First-principles data

At the r²SCAN level, Hf2ZrCu (P4/mmm) shows a phonon-limited resistivity at 300 K of 48 μΩ cm. At the GGA-PBEsol level, FePt₄ (I4/m, No. 87) shows a phonon-limited resistivity at 300 K of 34 μΩ cm. Measurements on FePt4 (alloy, Fm-3m) find a resistivity of 107 μΩ cm (295 K, dc four-probe). According to GGA-PBEsol, EuCuSn₂ (Cmcm, No. 63) has a phonon-limited resistivity at 300 K of 42 μΩ cm. According to r²SCAN, SrPdGa₃ (Cmcm, No. 63) has a phonon-limited resistivity at 300 K of 22 μΩ cm. According to GGA-PBEsol, MgPt₆Cu (Fm-3m, No. 225) has a phonon-limited resistivity at 300 K of 10 μΩ cm. According to GGA-PBEsol, BaAgO2 (P4/mmm) has a phonon-limited resistivity at 300 K of 18 μΩ cm. At the r²SCAN level, MoZrTa₂Si₂ (Fmm2, No. 42) shows a phonon-limited resistivity at 300 K of 47 μΩ cm. At the r²SCAN level, NbTiMo₄ (Cmm2, No. 35) shows a phonon-limited resistivity at 300 K of 14 μΩ cm. According to r²SCAN, HfW (P21/m) (on the lattice of TiW) has a phonon-limited resistivity at 300 K of 17 μΩ cm. At the PBEsol + SOC level, LaIr₃B₂ (P6/mmm, No. 191) shows a phonon-limited resistivity at 300 K of 48 μΩ cm. At the GGA-PBEsol level, TiZrWN3 (P-6) (on the lattice of TiNbWN3) shows a phonon-limited resistivity at 300 K of 29 μΩ cm. According to r²SCAN, HfTi₂N (Cmmm, No. 65) has a phonon-limited resistivity at 300 K of 21 μΩ cm. According to r²SCAN, Mg₂AgAu₄Zn (P4/mmm, No. 123) has a phonon-limited resistivity at 300 K of 7 μΩ cm.